{"formula": "Ce3Bi4Pd3 (cubic Y3Sb4Au3 type, I-43d, 40 atoms per cell, XRD)", "source": "experimental", "volume of the unit cell [Å³]": 1018}
{"formula": "UIn3 (Pm-3m, 4 atoms per cell, diffraction)", "source": "experimental", "volume of the unit cell [Å³]": 97.4}
{"formula": "Cs2HfCl6 (Fm-3m, 36 atoms per cell, 300 K, powder X-ray diffraction)", "source": "experimental", "volume of the unit cell [Å³]": 1132}
{"formula": "HgTi3 (A15, Pm-3n, 8 atoms per cell, gamma phase, listed for 540-760 C)", "source": "experimental", "volume of the unit cell [Å³]": 139.7}
{"formula": "Be (β, bcc, Im-3m, 2 atoms per cell, 1527 K)", "source": "experimental", "volume of the unit cell [Å³]": 16.5}
{"formula": "YbMn2O5 (Pbam, 32 atoms per cell, diffraction)", "source": "experimental", "volume of the unit cell [Å³]": 342.9}
{"formula": "Cs6Ni5F6 (Cmce, Z = 4, diffraction)", "source": "experimental", "volume of the unit cell [Å³]": 1931}
{"formula": "PbTe (Fm-3m, Z = 4, 286 K)", "source": "experimental", "volume of the unit cell [Å³]": 268.3}
{"formula": "MgZnAg2 (Fm-3m, 16 atoms per cell, diffraction)", "source": "experimental", "volume of the unit cell [Å³]": 268.5}
{"formula": "ScOs2 (MgZn2 type (C14), P63/mmc, 12 atoms per cell)", "source": "experimental", "volume of the unit cell [Å³]": 198.2}
{"formula": "BaMoO4 (scheelite, I41/a, Z = 4)", "source": "experimental", "volume of the unit cell [Å³]": 399.2}
{"formula": "CsCrBr3 (P63mc, 10 atoms per cell, diffraction)", "source": "experimental", "volume of the unit cell [Å³]": 324.4}
{"formula": "Cu3Au (Pm-3m, 4 atoms per cell, quoted from Okamoto et al.)", "source": "experimental", "volume of the unit cell [Å³]": 52.42}
{"formula": "NiAl2O4 (spinel, Fd-3m, 56 atoms per cell, in two-phase Ni/Al oxide calcined at 1173 K, powder XRD)", "source": "experimental", "volume of the unit cell [Å³]": 521.9}
{"formula": "GdCl3 (hexagonal, P63/m, Z = 2)", "source": "experimental", "volume of the unit cell [Å³]": 192.8}
{"formula": "ScVO4 (zircon, I41/amd, 24 atoms per cell)", "source": "experimental", "volume of the unit cell [Å³]": 281.6}